B2 OsAl was studied in DFT (PBEsol), where its bulk elastic modulus equals 256 GPa.
RbCuNpS3 (Cmcm) was studied in DFT (r2SCAN), where its bulk elastic modulus equals 36 GPa.
Within DFT (PBEsol), Al5BN6 (P31m) is found to have a bulk elastic modulus of 222 GPa.
Ti2VCN2 (I4mm) was studied in PET-OMAD-S (machine-learned potential), where its bulk elastic modulus equals 270 GPa.
inverse perovskite Sr3SnO was studied in PET-OMAD-S (machine-learned potential), where its bulk elastic modulus equals 48 GPa.
TiMoN2 (P-6m2) was studied in PET-OMAD-S (machine-learned potential), where its bulk elastic modulus equals 297 GPa.
Within PET-OMAD-S (machine-learned potential), Mg2TiSnO6 (R3) is found to have a bulk elastic modulus of 154 GPa.
Within DFT (PBEsol), zinc-blende aluminum phosphide is found to have a bulk elastic modulus of 87 GPa. In experiments on it, the bulk modulus is 95 GPa.
Li4ClF3 (Pm-3m) was studied in DFT (PBEsol), where its bulk elastic modulus equals 55 GPa.
ordered Hg0.5Zn0.5Se (P3m1) was studied in Stillinger-Weber (force field), where its bulk elastic modulus equals 59 GPa.
Within DFT (PBEsol), diamond-cubic germanium (at 2 GPa) is found to have a bulk elastic modulus of 77 GPa. When Ge (diamond structure, Fd-3m) at ambient pressure is measured, the bulk modulus is 77 GPa (single crystal).
ZnGaO(PO4) (C2/m) was studied in DFT (r2SCAN), where its bulk elastic modulus equals 87 GPa.
Within PET-OMAD-S (machine-learned potential), CoRu3Al4 (Im-3m) is found to have a bulk elastic modulus of 200 GPa.
anatase-type zirconia was studied in DFT (PBEsol), where its bulk elastic modulus equals 184 GPa. Measurements on ZrO2 (P21/c) find a bulk modulus of 159 GPa (powder, 298 K, synchrotron X-ray diffraction under hydrostatic pressure).
Within r2SCAN+U, CsNiCrBr6 (F-43m) is found to have a bulk elastic modulus of 36 GPa.
Zr2CP (P-3m1) was studied in PET-OMat-S (machine-learned potential), where its bulk elastic modulus equals 161 GPa.
ordered In0.5Al0.5P (P3m1) was studied in DFT (PBEsol), where its bulk elastic modulus equals 76 GPa.
Within DFT (PBEsol), ordered Si0.5Sn0.5 (P-6m2) (+1.5% biaxial strain in the (0001) plane) is found to have a bulk elastic modulus of 55 GPa.
Within DFT (r2SCAN), CrB-type HfNi is found to have a bulk elastic modulus of 162 GPa.
Within DFT (r2SCAN), Pt5InAs (P4/mmm) is found to have a bulk elastic modulus of 210 GPa.
NaCl-type lanthanum monoselenide was studied in DFT (r2SCAN), where its bulk elastic modulus equals 73 GPa. As measured, it has a bulk modulus of 74 GPa.
potassium tin iodide (KSnI3) (Pnma) was studied in DFT (r2SCAN), where its bulk elastic modulus equals 14 GPa.
Within DFT (PBE), Y2Pt2In (P4/mbm) is found to have a bulk elastic modulus of 98 GPa.
Within DFT (PBEsol), Cr3Si-type V3As is found to have a bulk elastic modulus of 213 GPa.